Simulation summary

When CaSbO2I (I4mm) is calculated with PET-MAD, harmonic (on a structure that the potential relaxed and DFT didn't), the ω_upper/ω_lower of the lowest phonon gap (MLIP, 1 if none) is 1, the ZPE (MLIP) is 43.7 meV/atom, the vibrational entropy at 298 K from a machine-learning potential is 146.5 J/(mol K) and the constant-volume heat capacity C_V at 298 K (MLIP, harmonic approximation) is 109.0 J/(mol K).
When ZnAlInSe₄ (No. 82) is calculated with PBEsol, the average high-frequency dielectric constant is 7.497, the average linear thermal expansion coefficient at room temperature is 7.950 ×10⁻⁶ K⁻¹, the average Grüneisen parameter at room temperature is 0.595, the C_p at room temperature is 164.29 J/(mol K), the S at 298.15 K is 255.22 J/(mol K) and the direction-averaged n(0) is 2.738.
In the lab, CaSi (Cmcm) shows a heat capacity of 46.42 J/(mol K) (orthorhombic, 298.15 K) and a standard entropy of 45.2 J/(mol K) (orthorhombic, 298 K). When CrB-type CaSi is calculated with PET-OMAD-S (machine-learned potential), the lowest ω_opt(Γ) (< 0 if imaginary) is 162.9 cm⁻¹, the average linear thermal expansion coefficient at room temperature is 13.48 ×10⁻⁶ K⁻¹, the average Grüneisen parameter at room temperature is 1.318, the C_p at room temperature is 46.36 J/(mol K) and the S at 298.15 K is 55.70 J/(mol K).
In the lab, C (Fd-3m) shows a linear thermal expansion coefficient of 1.05 10⁻⁶/K (300 K, handbook value), a Grüneisen parameter of 1.1 (diamond, derived from expansion, compressibility and heat capacity), a heat capacity of 6.13 J/(mol K) (diamond, 300 K, type IIb) and a standard entropy of 2.38 J/(mol K) (diamond, 298.15 K). We ran PBE on C (Fd-3m) and found that its average linear thermal expansion coefficient at room temperature is 1.098 ×10⁻⁶ K⁻¹, its average Grüneisen parameter at room temperature is 0.769, its C_p at room temperature is 6.373 J/(mol K) and its S at 298.15 K is 2.419 J/(mol K).
When KPd₂O₃ (No. 166) (element: K) is calculated with PBEsol, harmonic, the PBEsol first phonon gap edge ratio (upper/lower, 1 if gapless) is 1.13, the PBEsol zero-point energy is 59.6 meV/atom, the harmonic lattice entropy at 298 K from PBEsol phonons is 133.2 J/(mol K), the average K vibrational frequency (PBEsol) is 132 cm⁻¹ and the K-sublattice mean force constant with the PBEsol functional is 44 N/m.
We ran PET-OMAD-S (machine-learned potential) on NaInO2 (R-3m) and found that its lowest ω_opt(Γ) (< 0 if imaginary) is 142.8 cm⁻¹, its average linear thermal expansion coefficient at room temperature is 13.86 ×10⁻⁶ K⁻¹, its α_⊥c(300 K) is 14.80 ×10⁻⁶ K⁻¹, its linear thermal expansivity along c at room temperature is 11.98 ×10⁻⁶ K⁻¹, its average Grüneisen parameter at room temperature is 1.327 and its C_p at room temperature is 85.68 J/(mol K).
We ran PBEsol, quasi-harmonic to first order, at constant pressure, with the electrons' part, if any on TmMgZn2 (Fm-3m) and found that its heat capacity at constant pressure at 300 K by PBEsol is 98.4 J/(mol K).
Experiment gives TiB (Pnma) a linear thermal expansion coefficient of 8.6 10⁻⁶/K and a standard entropy of 24.24 J/(mol K) (298 K). When rock-salt TiB is calculated with PBEsol, the average linear thermal expansion coefficient at room temperature is 6.306 ×10⁻⁶ K⁻¹, the average Grüneisen parameter at room temperature is 1.233, the C_p at room temperature is 38.82 J/(mol K) and the S at 298.15 K is 32.54 J/(mol K).
We ran PBEsol on SiSn (P3m1) and found that its S at 298.15 K is 62.90 J/(mol K).
Experimentally, ZrAl2 (P63/mmc) has a melting point of 1645 °C. When C14 ZrAl₂ (No. 194) is calculated with PET-MAD, by thermodynamic integration, the m.p. (universal ML force field) is 2081 K, the heat of fusion by a universal potential is 106.8 kJ/mol and the ΔV_fus/V from a universal MLIP is 9.7 %.
In experiments on ZrB2 (P6/mmm), the standard entropy is 35.9 J/(mol K) (298 K). When AlB2-type ZrB2 (P6/mmm) is calculated with PET-OMAD-S (machine-learned potential), the S at 298.15 K is 38.52 J/(mol K).
We ran self-consistent phonons (a learned potential corrected by r2SCAN, on DFT's structure as the potential relaxed it when warm) on PbBrCl (No. 11) (temperature: 300) and found that its lowest static phonon frequency in the supercell at room temperature (SCPH, r2SCAN-corrected potential) is 17 cm⁻¹, its SCPH static frequency of the lowest cell-doubling phonon at room temperature with an r2SCAN-corrected MLIP is 20 cm⁻¹, its static ω(Γ) of the lowest optical branch at room temperature (SCPH, ML potential corrected to r2SCAN) is 34 cm⁻¹, its lattice anharmonicity σ from SCPH at room temperature, structure optimised using a machine-learned force field corrected to the r²SCAN meta-GGA is 0.4, its vibrational contribution to the free energy at room temperature by SCPH with an interatomic potential corrected to the r2SCAN level is -72.4 meV/atom and its SCPH phonon entropy S_ph(300 K) from an ML potential with an r²SCAN correction is 145.8 J/(mol K).
As measured, Lu (P63/mmc) has a linear thermal expansion coefficient of 9.9 10⁻⁶/K (hcp, 298 K), a linear thermal expansion coefficient of 4.8 10⁻⁶/K (A3 (hP2), single crystal, in the basal plane, 297 K), a linear thermal expansion coefficient of 20 10⁻⁶/K (along c, 293 K), a Grüneisen parameter of 1.15 (hcp) and a heat capacity of 6.4 cal/(mol K) (298.15 K). When hcp Lu is calculated with PBEsol, the lowest ω_opt(Γ) (< 0 if imaginary) is 72.34 cm⁻¹, the average linear thermal expansion coefficient at room temperature is 8.815 ×10⁻⁶ K⁻¹, the α_⊥c(300 K) is 5.748 ×10⁻⁶ K⁻¹, the linear thermal expansivity along c at room temperature is 14.95 ×10⁻⁶ K⁻¹, the average Grüneisen parameter at room temperature is 0.860 and the C_p at room temperature is 25.86 J/(mol K).
As measured, Ta2C (P-3m1) has a standard entropy of 83.7 J/(mol K) (hexagonal, 298 K). When α-Ta2C (P-3m1) is calculated with PBEsol, the S at 298.15 K is 72.18 J/(mol K).
When TiV₂B₂C (No. 65) is calculated with PET-OMat, by thermodynamic integration, the m.p. (universal ML force field) is 2375 K, the heat of fusion by a universal potential is 318.6 kJ/mol and the ΔV_fus/V from a universal MLIP is 9.0 %.
When CaCu3V4O12 (Im-3) (double counting: following, kelvin: 600) is calculated with PBEsol+DMFT at 600 K, the percentage of magnetic-ion-derived states at the poorer edge of the DMFT gap E_g, reported as 0 if E_g is zero or set by a wide band is 0.0 % and the electronic heat capacity coefficient by DMFT is 118 mJ/(mol K²).